First-principles data

Crystal, Symmetry, System, Method, Average volume per atom [Å3/atom], experiment
Zn2OS, I-42d, -, vdW-DF2, 17.1, -
SrLaAuSTe2, Cmcm, -, r2SCAN meta-GGA, 29.4, -
Fe3GaIn2, P4/mmm, -, MACE-MPA-0 (machine-learned potential), 15.3, -
Cd3ZnS4, Pmm2, -, Stillinger-Weber (force field), 23.5, -
ordered K0.5Na0.5SrCl3, R3, -, r2SCAN meta-GGA, 31.1, -
Li2Ni2PtO6, C2/m, -, r2SCAN+U, 9.8, -
CaThN2, R-3m, -, r2SCAN meta-GGA, 16.8, -
Na4Np3ZrS8, R-3m, -, r2SCAN meta-GGA, 22.9, -
ReB2, R-3m, +1.6% biaxial strain in the (10-10) plane, r2SCAN+SOC, 9.1, unstrained ReB2 (P63/mmc): volume 9.08 Å³/atom (diffraction)
BaCu2InS4, I-42m, -, DFT (PBEsol), 21.4, -
ordered LaZn2Ge0.5Si1.5, P-4m2, -, r2SCAN meta-GGA, 19.1, -
RuSn2, I4/mcm, -1% biaxial strain in the (110) plane, HSE06 hybrid DFT, 19.0, unstrained RuSn2 (I4/mcm): volume 19.37 Å³/atom (diffraction)
Ca2ThS4, Cmmm, -, r2SCAN+D3(BJ)-ATM, 27.0, -
RbGaI3, P2_1/c, -, r2SCAN meta-GGA, 45.1, -
ThOBr, R-3m, -, r2SCAN+rVV10, 23.7, -
rutile VO2, P4_2/mnm, -, HSE06 hybrid DFT, 9.7, volume 9.77 Å³/atom (diffraction)